Simulation summary

Formula, Symmetry, Case, Method, Remark, Result, lab value
LiMgBeH5, C2/c, -, r2SCAN meta-GGA, -, principal EFG component V_zz at the Li site -0.24 ×10²¹ V/m²; asymmetry parameter of the electric field gradient at Li 0.45; absolute value of eQV_zz/h at the lithium nucleus 0.235 MHz; Li NQR frequency ν_NQR (highest line) 0.122 MHz; principal EFG component V_zz at the Mg site -2.08 ×10²¹ V/m²; asymmetry parameter of the electric field gradient at Mg 0.26, -
M'-type TaLuO4, -, (100)-plane biaxial strain: -1.2%, DFT (PBEsol), -, "lowest zone-center optical phonon frequency (negative if imaginary) 104.9 cm-1; relative permittivity ε_r (electronic contribution, averaged over directions) 4.849; long-wavelength index of refraction (isotropic average) 2.202", "unstrained TaLuO4 (M'-type fergusonite, P2/a, P2/c): electronic permittivity = 4.18 (ceramic, 300 K, infrared reflectivity fit)"
tetragonal AgSrSF, "P4/nmm, #129", "(001) face, outermost layer half a plane of Ag, subsurface S, from the bulk band edges", r2SCAN meta-GGA, -, surface ionization potential (IP) 5.34 eV, -
triclinic C20H18CoN6O10, "P-1, #2", -, r²SCAN+rVV10, -, principal EFG component V_zz at the Co site -27.4 ×10²¹ V/m²; asymmetry parameter of the electric field gradient at Co 0.08; absolute value of eQV_zz/h at the cobalt nucleus 279 MHz; Co NQR frequency ν_NQR (highest line) 59.7 MHz, -
hexagonal Hf4SbAs2P, "P-6m2, #187", "Ag atom occupying a Sb lattice site (Ag(Sb)), 1 in every 4 substituted", DFT (PBEsol), -, substitutional energy 2.06 eV, -
Ba4AgAu3, Pmm2, -, r2SCAN meta-GGA, -, absorptive part of the interband relative permittivity at 3 eV 4.8; absorptive part of the interband relative permittivity at 5 eV 4.3, -
monoclinic C8H12Br2Se, "C2/c, #15", -, r²SCAN+rVV10, -, incompressibility 13 GPa, -
monoclinic ordered GaSe0.5S0.5, "Cm, #8", -, rVV10, -, formation energy -0.65 eV/atom, -
K2MnCl6, Fm-3m, -, r²SCAN+U, -, DOS effective mass m_d* of the conduction band 1.3 m_0; effective density of states for electrons at T = 300 K 3.8e+19 per cm³; separation between the lowest conduction band and the next one of the same spin 0.30 eV; effective mass of holes 1.9 m_0; density of states effective mass of holes 7.2 m_0; valence band effective density of states N_v at 300 K 4.8e+20 per cm³, -
GeSi4Br2, P-3m1, (01-12) surface, r²SCAN+D4, -, specific surface energy 0.80 J/m^2, -
rhombohedral Sn2Cu2Mg2Sr, "R-3m, #166", -, r2SCAN meta-GGA, -, elastic stiffness C11 118 GPa; elastic stiffness C12 20.7 GPa; elastic stiffness C13 11.7 GPa; elastic stiffness C33 81.3 GPa; elastic stiffness C44 28.7 GPa; elastic stiffness C14 13.1 GPa, -
monoclinic CuP2, "P21/c, #14", -, HSE06 hybrid DFT, -, theoretical bandgap 1.53 eV, band gap = 1.51 eV (optical absorption edge at room temperature)
Zn2VN3, Cmc21, -, r²SCAN+SOC, -, Seebeck coefficient at zero doping and 900 K with 1/τ(E) ∝ DOS(E) -630 uV/K, -
rhombohedral RhAuS2, "R-3m, #166", "(01-15) face, outermost layer half a plane of Au, subsurface S", r2SCAN meta-GGA, -, specific surface energy 0.87 J/m^2, -
trigonal Sr2CN2F2, "P-3m1, #164", -, HSE06+BSE, -, binding energy of the lowest Q = 0 exciton 1.490 eV; 589 nm refractive index with excitonic contributions included 1.642, -
triclinic LiH2C5O4, "P-1, #2", negative charge carriers (e⁻), r²SCAN+SOC, "The electrons are so heavy that they may hop rather than move in bands, which the calculation assumes", 900 K Seebeck coefficient when doped to 1e+18 carriers per cubic centimeter -763 uV/K; 900 K Seebeck coefficient when doped to 1e+19 carriers per cubic centimeter -564 uV/K; 900 K Seebeck coefficient when doped to 1e+20 carriers per cubic centimeter -365 uV/K; 900 K Seebeck coefficient when doped to 1e+21 carriers per cubic centimeter -157 uV/K, -